Calculated properties

Tl2Cu2SnS4 (Ibam), on the r2SCAN structure | PBE0 | calculated band gap: 1.70 eV; vs experiment: band gap 1.4 eV (powder)